First-principles data

At the r2SCAN+rVV10 level, ordered TaTe<sub>0.5</sub>Se<sub>1.5</sub> (Pm) shows a density of 8.50 g/cm³, an energy above competing phases of 15 meV/atom, a cohesive energy of 5.34 eV/atom and a states at Fermi level of 0.53 per eV per atom.
According to DFT-r2SCAN, Ag<sub>2</sub>MnTeO<sub>6</sub> (P-31c) has a density of 6.47 g/cm³, an energy above competing phases of -34 meV/atom and a cohesive energy of 3.94 eV/atom.
According to r2SCAN+D4, AlNbSe4Br4 (P-1) has a magnetic moment of 0.00 μB per atom.
According to r2SCAN+rVV10, RbHTe (Pmc21) has a magnetic moment of 0.00 μB per atom.
At the DFT-PBEsol level, KO3Br (R3m) (at 3 GPa) shows a computed smallest direct gap of 3.044 eV.
According to DFT (LDA), ScTa3C4 (Pm-3m) has a density of 12.16 g/cm³ and a states at Fermi level of 0.26 per eV per atom.
At the MACE-MPA-0+D3(BJ) (machine-learned potential) level, Al<sub>3</sub>BN<sub>2</sub>P<sub>2</sub> (P-4m2) (+1.6% uniaxial strain along [001]) shows a volume of 12.8 Å³ per atom.
According to r2SCAN+U, LuVO<sub>3</sub> (Pnma) has a largest atomic moment of 1.52 μB, a magnetisation of 0.43 T and a lead of parallel spins over the best other order of 5 meV per magnetic atom. Experimentally, it has an ordered moment of 1.2 μB (single crystal, for V, single-crystal neutron diffraction and spherical neutron polarimetry).